Simulation summary

With r2SCAN + spin-orbit coupling, we obtain for tetragonal NiPd2Pt9 (P4/mmm) a μ₀M_spin of 0.21 T.
Measurements on MnCo2Al (Fm-3m) find a net moment of 1 μB/atom (at 4.2 K, by magnetometry, on a polycrystal). Calculations on L21 MnCo2Al (+1.6% biaxial strain in the (001) plane) with hybrid DFT (HSE06) yield a net spin moment of 1.8 Bohr magnetons per atom.
With r2SCAN+rVV10, we obtain for Cd(OH)Cl (P63mc) a K0 of 51 GPa.
With DFT (r2SCAN), we obtain for orthorhombic Mg3TcN4 (Pmn2_1) an electric field gradient (EFG) Vzz at technetium nuclei of -6.75 ×10²¹ V/m², a technetium electric field gradient (EFG) asymmetry parameter of 0.36, a Tc NQCC (absolute value) of 21.1 MHz and a highest Tc NQR frequency of 3.47 MHz.
With r2SCAN + spin-orbit coupling, we obtain for positive charge carriers (holes) in rhombohedral Cd4ZnSe5 (R3m) (remark: The undoped crystal's own electrons and holes change the coefficient by 10 μV/K or more up to 10¹⁸ per cm³ at 900 K, and the second set's often at heavier doping and lower temperature too. Those values hang on the gap, and on giving electrons and holes the same relaxation time. r2SCAN usually makes a gap too narrow. HSE06 gives these bands a gap of 1.45 eV) a maximum power factor divided by relaxation time at 300 K of 4.6 ×10¹⁰ W/(m K² s) and a maximum power factor divided by relaxation time at 900 K of 35 ×10¹⁰ W/(m K² s).
With r2SCAN+rVV10, we obtain for CsRbAgAs (P21/m) a me* (DOS) of 0.50 m0, a CB effective density of states at 300 K of 8.8e+18 per cm³, an energy of the next conduction band above the lowest one of 0.26 eV, a valence-band hole effective mass of 2.6 m0, a valence-band density-of-states effective mass of 2.4 m0 and a hole effective density of states (Nv) at 300 K of 9.4e+19 per cm³.
Calculations on tetragonal BaPbF4 (P4/mmm) with PET-MAD-S 1.6 (machine-learned potential) yield an arithmetic mean of the Voigt and Reuss shear moduli of 25.36 GPa, a Hill Young's modulus EH of 67.72 GPa, a νH of 0.335, a longitudinal wave velocity of the polycrystalline aggregate of 4.042 km/s, a vt (polycrystal) of 2.013 km/s and a Debye temperature (elastic) of 253.8 K.
Calculations on DyCoSn2 (P-1) with DFT (r2SCAN) yield a dysprosium 5d density of states at the Fermi energy per eV per dysprosium atom of 0.28, a cobalt 3d density of states at the Fermi energy per eV per cobalt atom of 0.44, a tin 5s density of states at the Fermi energy per eV per tin atom of 0.016 and a tin 5p density of states at the Fermi energy per eV per tin atom of 0.16.
With PET-OMAD-S (machine-learned potential), we obtain for Mg2Ge4Te3Se3 (Cm) a heat of formation of -0.4 eV atom⁻¹.
With DFT (PBEsol), we obtain for neutral Ge on the Si site (GeSi) (site 4 of 7) in triclinic GeSi13 (P1) (42-atom cell) a calculated largest eigenvalue gap in the neighborhood of the Fermi level of 0.440 eV and a calculated ε(lowest unoccupied) − ε(highest occupied) of 0.440 eV.
In experiments on TlSbS2 (P-1), the static permittivity is 11.891 (300 K). With r2SCAN and r2SCAN+rVV10, we obtain for weissbergite (TlSbS2) (P-1) a static relative permittivity of 46.
With DFT (r2SCAN), we obtain for monoclinic Li3UV2S6 (C2/m) a spontaneous magnetization of 0.39 T.